Formula	Space group	Case	Method	Remark	Result	expt.
ZnₓFe₁₋ₓV₂O₄ (x = 0.75)	I4₁/a	random-alloy phase	r2SCAN+U	-	mean abs. μ_spin in Fe spheres 3.33 Bohr magnetons; mean abs. μ_spin in V spheres 1.50 Bohr magnetons	-
scheelite-type calcium molybdenum oxide	-	O vacancy	HSE06	further charges may be stable	(+2/+1) defect level above the top of the valence band 2.46 eV; (+2/+1) defect level below the bottom of the conduction band 2.60 eV; (+1/0) defect level above the top of the valence band 3.72 eV; (+1/0) defect level below the bottom of the conduction band 1.34 eV	-
KEr₂CuSe₄	Cmcm	-	r2SCAN	-	stiffness coefficient c44 21.8 GPa; stiffness coefficient c55 27.9 GPa; stiffness coefficient c66 41.0 GPa	-
Ni₃InSn	R3̄m	-	r2SCAN	-	magnetization M 0.00 Bohr magnetons per atom	-
Rb₂GeCl₆(1 1 1)	Fm3̄m	-	r2SCAN+rVV10	-	surface energy γ 0.18 J/m²	-
Ti₂IrCu	Fm3̄m	-	r2SCAN	-	Ti 3d contribution to N(EF) in states per eV per Ti atom 1.18; Ir 5d contribution to N(EF) in states per eV per Ir atom 0.50; Cu 3d contribution to N(EF) in states per eV per Cu atom 0.22	-
Ag2GeTeS2	Imm2	F on Te's site, in the growth that favours it most	r2SCAN+rVV10 with HSE06 band edges	-	energy of defect formation with the Fermi level at the gap centre 1.42 eV	-
DyCu4In	F-43m	electrons	HSE06	-	Seebeck coefficient at 300 K and a carrier concentration of 1e+18 cm⁻³ 14 μV K⁻¹; Seebeck coefficient at 300 K and a carrier concentration of 1e+19 cm⁻³ 10 μV K⁻¹; Seebeck coefficient at 300 K and a carrier concentration of 1e+20 cm⁻³ -28 μV K⁻¹	-
BaCoP₂O₇	P1̄	-	r2SCAN+U	-	stiffness coefficient c44 32.0 GPa; stiffness coefficient c55 28.1 GPa; stiffness coefficient c66 26.7 GPa; stiffness coefficient c14 -2.7 GPa; stiffness coefficient c15 2.5 GPa; stiffness coefficient c16 8.1 GPa	-
orthorhombic palladium diselenide	-	holes in the valence band	HSE06 + SOC	-	Seebeck coefficient at 600 K and a carrier concentration of 1e+18 cm⁻³ 418 μV K⁻¹; Seebeck coefficient at 600 K and a carrier concentration of 1e+19 cm⁻³ 384 μV K⁻¹; Seebeck coefficient at 600 K and a carrier concentration of 1e+20 cm⁻³ 193 μV K⁻¹; Seebeck coefficient at 600 K and a carrier concentration of 1e+21 cm⁻³ 47 μV K⁻¹	-
Rb₂ZnSe₂	Ibam	-	r2SCAN+rVV10 shifted to the HSE06 gap	-	refractive index extrapolated to infinite wavelength 2.05; electronic dielectric constant 4.19; refractive index at 589 nm 2.14; optical birefringence (λ → ∞) 0.085; birefringence value (Δn) at λ = 589 nm 0.097; Abbe number Vd 14	-
HoNbO₄ (holmium orthoniobate)	C2/c	-	r2SCAN	-	shear modulus 65.6 GPa; E 173 GPa; Poisson's ratio 0.32; calculated density 7.35 g/cc; hydrostatic bulk modulus 156 GPa; elastic anisotropy (universal index) 0.81	bulk modulus = 185 GPa (fergusonite, monoclinic, 300 K, high-pressure powder XRD)